First-principles data

- Hf2NbFe4Ge4 (Immm, No. 71), spins ferromagnetic: BEEF-vdW calculated band gap Eg 0.00 eV
- Fr2KAsH2F4 (I4/mmm): HSE06 hybrid DFT calculated band gap Eg 3.08 eV
- Rb3Ce3YS8 (R-3m, No. 166): r2SCAN+rVV10 calculated band gap Eg 0.00 eV
- Ag2InAsSe4 (Aem2, No. 39): GW (G0W0@HSE06) calculated band gap Eg 2.04 eV
- Ga2Si4O11 (P-1, No. 2): r2SCAN+rVV10 calculated band gap Eg 4.26 eV
- Li2CuNbSe2S2 (Cmm2): HSE06 hybrid DFT calculated band gap Eg 2.79 eV
- Cu2CdGeTe2S2 (C2, No. 5): HSE06 hybrid DFT calculated band gap Eg 1.05 eV
- BaCaCrF7 (P2/c, No. 13): HSE06 hybrid DFT calculated band gap Eg 5.93 eV
- Ni(HSeO3)2·4H2O (C2/c, No. 15): HSE06 hybrid DFT calculated band gap Eg 5.80 eV
- 4H-SnS2 (P63mc), -1.2% uniaxial strain along [11-20]: HSE06+D3(BJ) calculated band gap Eg 2.10 eV; vs experimental value: unstrained SnS2 (4-layer polytype, P63mc): band gap = 2.22 eV (optical absorption)
- Pu2C2Br (C2/c, No. 15): HSE06 hybrid DFT calculated band gap Eg 0.00 eV
- K2NiF4-type Ca2SiO4 (I4/mmm, No. 139), +0.8% uniaxial strain along [110]: PBEsol+D3(BJ) calculated band gap Eg 4.28 eV
- BeGaSiP3 (I-42d, No. 122): r2SCAN+rVV10 calculated band gap Eg 1.43 eV
- K2MnSi4O10 (P-1): r2SCAN+U calculated band gap Eg 3.14 eV
- BaSnN2 (P4/nmm, No. 129): HISS calculated band gap Eg 1.48 eV
- ordered KHg0.5Zn0.5Br3 (R3, No. 146): HSE06 hybrid DFT calculated band gap Eg 3.23 eV